When AuOF (space group R3̄) is calculated with DFT-r2SCAN, the mean electron mass is 2.10 electron masses.
When the MgHf₂In₃ (100) surface (space group Cmmm) (thickness t = 8.3 Å) is calculated with DFT-r2SCAN, the work function is 4.14 eV.
When C₈H₁₆CuN₂O₅ (space group Pmmn) is calculated with r2SCAN+rVV10 shifted to the HSE06 gap, the refractive index at 589 nm (along a) is 1.72, the refractive index at 589 nm (along b) is 1.66 and the refractive index at 589 nm (along c) is 1.68.
We ran DFT-r2SCAN on yttrium disulfide (YS₂) (space group Immm) and found that its onset of strong absorption (10 per μm) is 3.458 eV, its reflectance at 589 nm is 22.14 %, its refractive index at 589 nm is 2.778, its extinction coefficient at 589 nm is 0.014, its refractive index at 193 nm is 2.066 and its extinction coefficient at 193 nm is 1.794.
When the chalcopyrite CuBTe₂ (211) surface is calculated with r2SCAN+rVV10, the surface energy is 0.66 J/m².
When WPt (space group Pmma) is calculated with DFT-r2SCAN, the resistivity rise at 300 K is 0.36 % per K, the resistivity at 77 K is 2.5 μΩ cm, the resistivity of 8nm wire along best of three axes at 300 K is 15 μΩ cm, the current weighted mean free path at 300 K is 7.3 nm, the Drude lifetime at 300 K is 11 fs and the electronic thermal conductivity by Wiedemann Franz at 300 K is 45 W/(m K).
When O on As's site in B6As (space group R-3m) (in the growth that favours it most) is calculated with r2SCAN with HSE06 band edges, the formation energy with Fermi level at valence band top (charge +1) is 3.17 eV, the formation energy with Fermi level at valence band top (charge 0) is 3.89 eV and the formation energy with Fermi level at valence band top (charge -1) is 6.21 eV.
When the random-alloy phase of WMo (Mo fraction 0.5) (space group Im3̄m) is calculated with DFT-r2SCAN, the energy of formation is 0.00 eV per atom.
We ran DFT-r2SCAN on Ba₂Ag₁₅Sn₂ (space group R3̄m) and found that its permittivity at 633 nm (ε1) is -14 and its permittivity at 633 nm (ε2) is 12.
We ran r2SCAN+rVV10 on CaNbO₃ (space group Pm3̄m) (at the lattice parameters of CaVO₃) and found that its density of states within about 0.2 eV of the Fermi level is 0.188 states/eV per atom.
We ran DFT-r2SCAN on Ti₈Cu₃Ag (space group P4/mmm) and found that its bulk modulus is 130 GPa.
When Y₃PS₆ (space group Cmc2₁) is calculated with DFT-r2SCAN, the distance to the next valence band is 0.11 eV.
We ran DD-r2SCANH+SOC on Ca3Sn2PbTe6 (space group C2/m) (+1% biaxial strain in the (001) plane) and found that its calculated smallest direct gap is 0.236 eV.
When KS₃ (space group P2₁/c) is calculated with r2SCAN+rVV10, the bulk over shear modulus is 1.92, the longitudinal sound speed is 3.40 km/s, the transverse sound speed is 1.88 km/s, the mean sound speed is 2.10 km/s, the Debye temperature is 209 K and the minimum lattice thermal conductivity is 0.45 W/(m K).
When Na₃Rh₃GeO₈ (space group R3̄m) is calculated with DFT-r2SCAN, the hole mass (in the ab plane) is 2.7 m_e and the hole mass (along c) is 6.2 m_e.
When ZrPS (space group Immm) is calculated with DFT-r2SCAN, the interband ε2 (3 eV) is 16 and the interband ε2 (5 eV) is 11.
When InTeBr (space group P21/c) is calculated with r2SCAN + spin-orbit coupling, the undoped Seebeck coefficient (best conducting, 900 K) is -485 μV/K, the undoped Seebeck coefficient (second, 900 K) is -545 μV/K and the undoped Seebeck coefficient (third, 900 K) is 584 μV/K.
We ran DFT-r2SCAN on Sc₂PdAu (space group Fm3̄m) and found that its plasma frequency is 6.17 eV, its rms Fermi velocity is 6.36 ×10⁵ m/s and its resistivity times mean free path is 8.59 ×10⁻¹⁶ Ω m².
When Sc2CrVO6 (space group R3) is calculated with r2SCAN+U, the vibrational free energy (50 K) is 71 meV/atom, the vibrational free energy (100 K) is 70 meV/atom, the vibrational free energy (200 K) is 65 meV/atom, the vibrational free energy (298 K) is 52 meV/atom, the vibrational free energy (600 K) is -22 meV/atom and the vibrational free energy (1000 K) is -175 meV/atom.
When C14 MgCo₂ is calculated with DFT-r2SCAN, the nearest neighbours (Co–Co) is 2.37 Å and the nearest neighbours (Mg–Co) is 2.81 Å.
When As_Se (6-fold site) in Sb₂SeTe₂ (space group P1̄) (1-in-6 replacement) is calculated with r2SCAN+D4, the calculated widest gap near the Fermi level is 0.234 eV and the calculated gap between filled and empty levels is 0.000 eV. In experiments on undoped Sb2SeTe2 (alloy, R-3m), the band gap is 0.38 eV (4.2 K, infrared transmission).
When double perovskite strontium aluminum niobate is calculated with r2SCAN+rVV10, the calculated widest gap near the Fermi level is 3.485 eV and the calculated gap between filled and empty levels is 3.485 eV.
We ran DFT-r2SCAN on RbAg2Hg2F7 (space group Immm) and found that its field gradient Vzz (Rb) is 3.53 ×10²¹ V/m², its field gradient's asymmetry (Rb) is 0.45, its quadrupole coupling size (Rb) is 11.4 MHz, its highest NQR line (Rb) is 5.88 MHz, its field gradient Vzz (Ag) is 2.46 ×10²¹ V/m² and its field gradient's asymmetry (Ag) is 0.59.
We ran DFT-r2SCAN on Ca2Cu4SnSb3 (space group P-4m2) and found that its field gradient Vzz (Ca) is 0.96 ×10²¹ V/m², its field gradient's asymmetry (Ca) is 0.27, its quadrupole coupling size (Ca) is 0.947 MHz, its highest NQR line (Ca) is 0.201 MHz, its field gradient Vzz (Sn) is -21.6 ×10²¹ V/m² and its field gradient's asymmetry (Sn) is 0.00.
When K₅AgO₂Se (space group P4/mmm) is calculated with r2SCAN+rVV10, the hole mass (in the ab plane) is 2.4 m_e and the hole mass (along c) is 11 m_e.
When Ba₃In₂Ga₂Ge₄ (space group P3̄m1) is calculated with DFT-r2SCAN, the mean Bader basin volume (Ba) is 29.0 Å³, the mean Bader basin volume (In) is 24.8 Å³, the mean Bader basin volume (Ga) is 25.8 Å³ and the mean Bader basin volume (Ge) is 30.6 Å³.
We ran r2SCAN+U on Sr₃CoIrO₆ (space group C2/c) and found that its mean field temperature is 107 K and its Curie Weiss temperature is 77 K.
We ran DFT-r2SCAN on Sc4Ag3Ga (space group P4/mmm) and found that its permittivity at 633 nm (ε1) is -3.0 and its permittivity at 633 nm (ε2) is 11.
When ZrNi₆Ga (space group P4/mmm) is calculated with DFT-r2SCAN, the resistivity times mean free path along worst axis is 21.1 ×10⁻¹⁶ Ω m² and the spin polarisation of current is 5 %.
When FeRh₃Sb₈ (space group P2/m) is calculated with DFT-r2SCAN, the energy of formation is -0.34 eV per atom.
We ran DFT-r2SCAN on MoSiO₅ (space group P4/n) and found that its bulk modulus is 40 GPa.
When zircon-type neodymium vanadate is calculated with vdW-DF3-opt2, the energy of formation is -3.18 eV per atom.